* YAuIn [P6̄2m]: OFR2 volume 22.2 Å³/atom; vs measured: volume = 22.24 Å³/atom (diffraction)
* Pd2Au3CuSn6 [C2/m], (110) surface, 8.2 Å film: HSE06 computed band gap 0.00 eV
* RbSrBrCl2 [P4/mbm]: r2SCAN+rVV10 nearest neighbours (Sr–Cl) 2.83 Å, nearest neighbours (Sr–Br) 2.99 Å, nearest neighbours (Rb–Cl) 3.48 Å
* manganese ferrite [Cmcm], (110) face: r2SCAN+U surface energy 1.29 J/m2
* CrIrZn₄ [C2/m]: PBEsol (remark: not the ground state) net magnetic moment 0.00 μB/atom
* rhombohedral oxyfluoride-structured YOF(0001) covered by Os(0001): r2SCAN+rVV10 with HSE06 band edges electron barrier 3.31 eV
* TbCo₁₂B₆ [R3̄m]: r2SCAN states at the Fermi level per eV per atom of its element (Tb 5d) 0.27, states at the Fermi level per eV per atom of its element (Co 3d) 0.74, states at the Fermi level per eV per atom of its element (B 2p) 0.16
* C49 hafnium disilicide: r2SCAN zero point swelling 0.50 % of volume, volume at 300 K 16.34 Å³/atom, density at 300 K 7.95 g/cm³, static bulk modulus 132 GPa, bulk modulus at 0 K 130 GPa, bulk modulus at 300 K 128 GPa; vs measured: volume = 16.23 Å³/atom (diffraction), density = 8.03 g/cm³ (theoretical density)
* TaAu₃ [Pmmn]: r2SCAN states at Fermi level with spin-orbit coupling 0.32 per eV per atom
* Tc₃Fe₉Co [P1]: r2SCAN net magnetic moment 0.00 μB/atom
* ordered Sc₀.₅Al₀.₅N [I4₁/amd], -1.5% biaxial strain in the (110) plane: HSE06 strain normal to the (110) plane 0.773 %
* K2ThGe2O6 [C2/m]: r2SCAN field gradient Vzz (K) -0.87 ×10²¹ V/m², field gradient's asymmetry (K) 0.37, quadrupole coupling size (K) 1.27 MHz, highest NQR line (K) 0.650 MHz, field gradient Vzz (Th) -8.34 ×10²¹ V/m², field gradient's asymmetry (Th) 0.53